Simulation summary

Q: What does r²SCAN give for AmCuOSe in P4/nmm?
A: The local magnetic moment on Cu is -0.04 μB, the local magnetic moment on Am is 5.46 μB, the local magnetic moment on O is -0.07 μB and the local magnetic moment on Se is -0.04 μB.

Task: estimate the r²SCAN result for Rh<sub>3</sub>Zr<sub>2</sub>Y in P4/mmm.
Answer: unscreened free-carrier plasma energy ħω_p 5.29 eV, minimum Drude plasma frequency over polarization directions 5.07 eV, energy of the lowest-lying plasmon 11.41 eV, −ε<sub>1</sub>/ε<sub>2</sub> at 633 nm 0.06, percentage of solar radiation absorbed by an opaque slab 44 % and luminous transmittance T<sub>lum</sub> for a 10 nm thin film 36 %

Task: estimate the r2SCAN+rVV10 result for HfNI in R-3m (at 300 K).
Answer: third-order force as a percentage of the second-order force for classical thermal displacements 13, percentage share of four-phonon interactions in the scattering of heat-conducting phonons 8 and coherences' conductivity κ<sub>C</sub> as a percentage of total lattice thermal conductivity 1

Q: What does r2SCAN+rVV10 give for a film of BaMoO<sub>3</sub>(100) (Pm-3m) on GaSb(100) (F-43m) (remark: this method failed a lab check: work of separation)?
A: The work of separation is 1.05 J/m^2.

Task: estimate the HSE06+D3(BJ) result for BiSc3S2Te4 in R3m.
Answer: theoretical E<sub>g</sub> 1.1 eV

Q: What does r2SCAN+rVV10 give for amorphous Si88N12 at 2.424 g/cm³ (remark: a learned potential made the glass)?
A: The harmonic heat capacity at 500 K is 0.848 J/(g K) and the harmonic heat capacity at 600 K is 0.875 J/(g K).

Task: estimate the r²SCAN result for TaInO<sub>4</sub> in C2/m.
Answer: electric field gradient V<sub>zz</sub> at In 5.02 ×10²¹ V/m², η of the EFG at In 0.81, magnitude of the In quadrupole coupling constant 93.8 MHz, highest nuclear quadrupole resonance frequency of indium 14.8 MHz, electric field gradient V<sub>zz</sub> at Ta 4.26 ×10²¹ V/m² and η of the EFG at Ta 0.68

Q: What does PBE0 give for a complex of carbon at the oxygen position and silicon at the aluminum position in α-Al<sub>2</sub>O<sub>3</sub>?
A: The E<sub>bind</sub> (C<sub>O</sub> (q = +2) + Si<sub>Al</sub> (q = +1) -> (C<sub>O</sub>-Si<sub>Al</sub>) (q = +3), positive means attraction) is -0.13 eV, the E<sub>bind</sub> (C<sub>O</sub> (q = +1) + Si<sub>Al</sub> (q = +1) -> (C<sub>O</sub>-Si<sub>Al</sub>) (q = +2), positive means attraction) is 0.45 eV, the E<sub>bind</sub> (C<sub>O</sub> (q = 0) + Si<sub>Al</sub> (q = +1) -> (C<sub>O</sub>-Si<sub>Al</sub>) (q = +1), positive means attraction) is 0.81 eV, the E<sub>bind</sub> (C<sub>O</sub> (q = -1) + Si<sub>Al</sub> (q = +1) -> (C<sub>O</sub>-Si<sub>Al</sub>) (q = 0), positive means attraction) is 1.47 eV, the E<sub>bind</sub> (C<sub>O</sub> (q = -2) + Si<sub>Al</sub> (q = +1) -> (C<sub>O</sub>-Si<sub>Al</sub>) (q = -1), positive means attraction) is 2.09 eV and the E<sub>bind</sub> (C<sub>O</sub> (q = -2) + Si<sub>Al</sub> (q = -1) -> (C<sub>O</sub>-Si<sub>Al</sub>) (q = -3), positive means attraction) is 1.06 eV.

Q: What does r2SCAN + spin-orbit coupling give for Ag2PbO2 in C2/c?
A: The Seebeck coefficient along the most conductive principal axis at 900 K without doping is 146 uV/K, the intrinsic Seebeck coefficient along the second most conductive axis at 900 K is -575 uV/K and the Seebeck coefficient S of the undoped material at 900 K along the principal axis of lowest conductivity is -755 uV/K.

Q: What does r²SCAN give for Ti<sub>4</sub>Se in P2/c?
A: The formation enthalpy is -0.3 eV atom⁻¹.

Task: estimate the r²SCAN result for CoScB<sub>4</sub> in Pbam.
Answer: formation enthalpy -0.7 eV atom⁻¹

Q: What does a photodiode's simulation (drift-diffusion from r2SCAN+rVV10 and HSE06, with an input set by hand) give for Na<sub>2</sub>Si<sub>2</sub>S<sub>5</sub> in Cmcm (wavelength: 355, thickness: 2000, diameter: 80, bias: 5, gap: HSE06, bands: semilocal, hole mobility: 0.8) (remark: with an input set by hand; for evenly absorbed light, since the calculation absorbs none)?
A: The photodiode cut-off frequency is 0.12 GHz and the photocurrent density at saturation is 29.2 A/cm².

Q: What does r2SCAN+rVV10 give for the interface between Au(001) and rutile-structured MgF<sub>2</sub>(110) (remark: this method failed a lab check: a work of adhesion's change between two substrates)?
A: The work of separation is 0.49 J/m^2, the min(W<sub>sep</sub>, 2γ_metal) is 0.49 J/m^2 and the contact angle is 131 deg.

Q: What does a learned potential, on a structure that the potential relaxed and DFT didn't give for Nb9PbTe in I4mm?
A: The V<sub>MLIP</sub> (MLIP-relaxed geometry, not DFT-relaxed) is 19.70 A^3/atom, the MLIP formation energy (MLIP-relaxed structure, no DFT relaxation) is -0.046 eV atom⁻¹ and the energy relative to competing phases from a machine-learning potential, on a geometry optimized with the potential but not with DFT is 56 meV/atom.

Q: What does MACE-MPA-0 (machine-learned potential) give for Sn<sub>4</sub>InCo<sub>2</sub>Au in P-3m1?
A: The bulk modulus K is 81 GPa.

Q: What does r2SCAN+U shifted to the HSE06 gap give for CrP2O7 in P21?
A: The refractive index at 589 nm at 8° to the c axis is 2.32, the n<sub>b</sub>(589 nm) is 2.51 and the refractive index n for 589 nm light polarised nearly normal to the b–c plane is 3.38.

Q: What does r2SCAN+U give for GaCu<sub>2</sub>ErSr<sub>2</sub>O<sub>7</sub> in Ima2?
A: The formation enthalpy is -2.4 eV atom⁻¹.

Task: estimate the LDA result for argutite (GeO<sub>2</sub>) ((110) biaxial strain, ε = -2.25%).
Answer: lowest optical phonon frequency at Γ (imaginary shown as negative) 118.6 cm-1, direction-averaged optical dielectric constant 4.112 and directionally averaged long-wavelength refractive index 2.028
Experimentally, unstrained GeO2 (P42/mnm) has an electronic permittivity of 4.4 (along c). Experimentally, unstrained GeO2 (tetragonal, rutile, P42/mnm) has a refractive index of 2.05.

Task: estimate the DD-PBE0 result for Mg3Al2P4 in C2/c (at 1.5 GPa).
Answer: theoretical E<sub>g</sub> 1.8 eV

Task: estimate the r2SCAN+rVV10 result for In<sub>2</sub>PbTl<sub>2</sub>Br<sub>6</sub> in C2/m.
Answer: electron effective mass m* 0.36 m0

Q: What does r2SCAN+rVV10 with HSE06 band edges give for the Ba<sub>2</sub>Nb<sub>5</sub>O<sub>9</sub>(001) (P4/mmm)/BaZrO<sub>3</sub>(100) (Pm-3m) interface (remark: this method failed a lab check: a barrier's change between two metals on one substrate)?
A: The E<sub>c</sub> − E<sub>F</sub> at the interface is 1.31 eV and the E<sub>F</sub> − E<sub>v</sub> at the interface is 3.37 eV.

Task: estimate the r2SCAN+U result for MoNbMnO<sub>6</sub> in P4<sub>2</sub>nm.
Answer: bulk-to-shear modulus ratio 2.30, speed of sound (longitudinal) 7.19 km/s, shear-wave speed c<sub>s</sub> 3.77 km/s, Debye velocity 4.22 km/s, Debye temperature θ<sub>D</sub> 555 K and lower limit of lattice thermal conductivity 1.6 W/(m K)

Q: What does r²SCAN give for the Rh<sub>2</sub>KP<sub>2</sub>(101) surface in I4/mmm (terminated by P over Rh)?
A: The vertical relaxation of surface phosphorus (negative towards the centre of the slab) is 0.07 Å.

Task: estimate the r2SCAN+rVV10 result for the NF<sub>3</sub>(01-15) surface in R3c.
Answer: surface energy γ 0.1 J/m^2

Q: What does GW (G₀W₀@PBE) give for Al2PAs in P-4m2?
A: The theoretical E<sub>g</sub>^dir is 2.101 eV.

Q: What does r²SCAN give for Ru<sub>2</sub>ZnBa<sub>3</sub>O<sub>9</sub> in P-3m1 (calculated at 600 K)?
A: The third-order force as a percentage of the second-order force for classical thermal displacements is 23, the percentage share of four-phonon interactions in the scattering of heat-conducting phonons is 13 and the coherences' conductivity κ<sub>C</sub> as a percentage of total lattice thermal conductivity is 23.

Task: estimate the r²SCAN result for the CdBaOPo(11-20) surface in P6<sub>3</sub>mc (8.9 Å thick).
Answer: surface energy γ 0.3 J/m^2

Task: estimate the r²SCAN result for VTi<sub>2</sub>HfO<sub>8</sub> in C222 ((100) biaxial strain, ε = +1.6%).
Answer: highest spin magnetic moment among all atomic sites 0.942 μB, energy difference ΔE with respect to the unstrained lattice 3.754 meV/atom and mean in-plane stress σ<sub>∥</sub> (positive = tensile) 3.341 GPa

Task: estimate the r2SCAN+U result for BaMn(BO3)2 in R-3 (at 300 K).
Answer: κ<sub>L</sub> ∥ a (within one 100 nm grain) 5.8 W/(m K), intragranular κ<sub>lat</sub> along the b axis (grain size 100 nm) 5.8 W/(m K) and c-axis κ<sub>ph</sub> within one 100 nm crystallite 1.7 W/(m K)

Task: estimate the PET-OMAD-S+D3(BJ) (machine-learned potential) result for ScHBr<sub>2</sub> in P6<sub>3</sub>/mmc.
Answer: volume per atom 18 A^3/atom

Q: What does r²SCAN give for La3Se4 on SiGe(001)?
A: The interfacial energy σ is 0.69 J/m^2.

Q: What does HSE06 + spin-orbit coupling give for conduction-band electrons in BiTeSe<sub>3</sub> in P2<sub>1</sub>/m?
A: The Seebeck coefficient at 300 K and a carrier concentration of 1e+18 cm⁻³ is -1 uV/K, the Seebeck coefficient at 300 K and a carrier concentration of 1e+19 cm⁻³ is -1 uV/K, the Seebeck coefficient at 300 K and a carrier concentration of 1e+20 cm⁻³ is -1 uV/K and the Seebeck coefficient at 300 K and a carrier concentration of 1e+21 cm⁻³ is -4 uV/K.